Calculated properties

Task: estimate the GW (G₀W₀@HSE06) result for WVO4 (space group I41md).
Answer: calculated band-gap energy 1.33 eV

Task: estimate the r2SCAN+U result for La3WO7 (space group P21/m).
Answer: calculated band-gap energy 1.50 eV

Q: What does r2SCAN+D3(BJ)-ATM give for K5AgO2Po (space group P4/mmm)?
A: The calculated band-gap energy is 1.69 eV.

Task: estimate the HSE result for Ni2GeS4 (space group Fd-3m) (+3% biaxial strain in the (001) plane) (remark: doubtful: the cells may differ in a second way, such as a distortion that only some of them made, so their differences needn't come from the stated change).
Answer: calculated band-gap energy 0.00 eV

Task: estimate the HSE result for BiGaBa4 (space group C2/c).
Answer: calculated band-gap energy 0.00 eV

Q: What does HSE give for ZrNbSb (space group Pnma)?
A: The calculated band-gap energy is 0.00 eV.

Task: estimate the r²SCAN result for Zn7Au2Pd (space group P3m1).
Answer: calculated band-gap energy 0.00 eV

Task: estimate the GGA-PBEsol result for Bi2Cr2Ra (space group I4/mmm) (remark: not the ground state).
Answer: calculated band-gap energy 0.00 eV

Q: What does r2SCAN50 give for TeS2 (space group P-3m1)?
A: The calculated band-gap energy is 2.47 eV.

Q: What does HSE give for VCuLi2S4 (space group P222)?
A: The calculated band-gap energy is 2.14 eV.

Task: estimate the HSE06+D3 result for C2HgN2S2 (space group C2/m).
Answer: calculated band-gap energy 3.50 eV

Q: What does HSE give for CaSr3Sb2S (space group Immm)?
A: The calculated band-gap energy is 1.40 eV.

Q: What does r²SCAN give for CuLuO3 (space group Pnma)?
A: The calculated band-gap energy is 0.43 eV.

Task: estimate the GGA-PBEsol result for ordered Y3Zn0.5Cd0.5N (space group P4/mmm) (1:1 superlattice).
Answer: calculated band-gap energy 0.00 eV

Task: estimate the HSE result for Fe3Pt2PdNi6 (space group Pmm2) (at 7.5 GPa).
Answer: calculated band-gap energy 0.00 eV

Q: What does HSE give for InCuCsCl6 (space group C2)?
A: The calculated band-gap energy is 2.93 eV.

Q: What does r2SCAN+rVV10 give for TmErGeI2 (space group R3m) (remark: 4f levels left out)?
A: The calculated band-gap energy is 0.34 eV.

Task: estimate the evGW@r2SCAN result for ordered ZnS0.25Se0.75 (space group P3m1) (-1.5% biaxial strain parallel to (0001), zero out-of-plane strain).
Answer: calculated band-gap energy 3.17 eV

Q: What does r²SCAN give for Sr3In4Pb (space group Cmcm)?
A: The calculated band-gap energy is 0.00 eV.

Task: estimate the r2SCAN+rVV10 result for WSi2O7 (space group Pa-3).
Answer: calculated band-gap energy 3.56 eV

Q: What does r2SCANh give for Cd6S3SeTe2 (space group Cm)?
A: The calculated band-gap energy is 1.24 eV.

Q: What does DD-RSH-CAM give for Ag3PS4 (space group Pmn21)?
A: The calculated band-gap energy is 2.65 eV.
In the lab, it shows an optical gap of 2.43 eV (at room temperature, by diffuse reflectance).

Task: estimate the HSE result for a random alloy of Ti0.633Zr0.367S3 (space group P21/m).
Answer: calculated band-gap energy 1.39 eV

Task: estimate the HISS+SOC result for Sr4As (space group Pm-3m).
Answer: calculated band-gap energy 0.00 eV

Q: What does HSE give for NiPd5Ge4 (space group Pm) (+0.75% uniaxial strain parallel to [100])?
A: The calculated band-gap energy is 0.00 eV.

Q: What does r²SCAN give for Ta3Ba3O10 (space group C2/m) (NM calculation)?
A: The calculated band-gap energy is 0.00 eV.

Task: estimate the HSE result for Ga2Te5 (space group I4/m) (+2.4% shear deformation between [001] and [110]).
Answer: calculated band-gap energy 1.64 eV
Experimentally, Ga2Te5 (I4/m) has a smallest direct gap of 1.36 eV (film, optical absorption corrected for scattering).

Task: estimate the HSE result for PuLaH2Cl4 (space group P-6m2).
Answer: calculated band-gap energy 3.44 eV

Task: estimate the HSE result for AlAu3Pd4(100) (space group I4/mmm) (d_slab = 8.2 Å).
Answer: calculated band-gap energy 0.00 eV

Q: What does G₀W₀@HSE06 give for rock-salt YN (space group Fm-3m) (on the r2SCAN structure)?
A: The calculated band-gap energy is 1.42 eV.
Experiment gives it a band gap of 1.5 eV.

Task: estimate the HSE result for InCuTlF6 (space group Imma).
Answer: calculated band-gap energy 4.19 eV

Task: estimate the HSE result for In2ZnGeN4 (space group Pc).
Answer: calculated band-gap energy 1.63 eV